[DFT-r2SCAN] spinel CuV2S4: net spin moment = 0.4 Bohr magnetons per atom
[DFT-r2SCAN] EuGeF6 [Fm-3m]: shear modulus G = 21.0 GPa, elastic modulus = 56.2 GPa, Poisson ratio (ν) = 0.34, density = 3.75 g/cc, bulk modulus B = 57.5 GPa, universal elastic anisotropy (AU) = 11
[DFT-r2SCAN] Li2Si2O5 [Ccc2]: b-axis hole mass mh,b = 4.3 m_e, m*h,∥c = 6.9 m_e, mh* (∥ a) = 15 m_e
[DFT-PBEsol] CsKTl2Pb2 [P4mm]: V/N = 38 A^3/atom
[DFT-HSE06] NiAl4 [R-3m] (remark: doubtful: it includes the strain energy of another functional's geometry): E_form = -0.2 eV per atom
[DFT-r2SCAN] Hf4GeSe5 [C2/m]: volume-specific absorption cross-section σ_abs/V of a small sphere in H₂O (400–700 nm) = 14 μm²/μm³, volume-specific absorption cross-section σ_abs/V of a small sphere in H₂O (700–1350 nm) = 7.6 μm²/μm³
[r²SCAN+rVV10] CdZnTe2(100) [zincblende (110)]/OsSb2(110) interface: work of separation W_sep = 0.50 J m-2, minimum interfacial distance = 2.94 angstrom, interface dipole = 0.42 eV
[DFT-r2SCAN] ZrTa2C [Cmmm]: V/N = 16 A^3/atom
[DFT-r2SCAN] Ba4MnGa2S6F4 [Cmce]: mean Bader atomic volume of barium = 24.7 Å3, mean Bader atomic volume of manganese = 12.0 Å3, mean Bader atomic volume of gallium = 12.0 Å3, mean Bader atomic volume of sulfur = 29.3 Å3, mean Bader atomic volume of fluorine = 15.0 Å3
[DFT-r2SCAN] Sr2Pd3AgSb4 [P-4m2]: E_form = -0.8 eV per atom
[DFT-r2SCAN] SrAu2F8 [I422]: calculated minimum direct band gap = 2.75 eV, bandgap calculated with spin–orbit coupling (SOC) = 2.65 eV
[PET-MAD-S 1.6 (machine-learned potential)] WO2 [P21/c]: V/N = 10 A^3/atom [observed: volume 11.09 Å³/atom (diffraction)]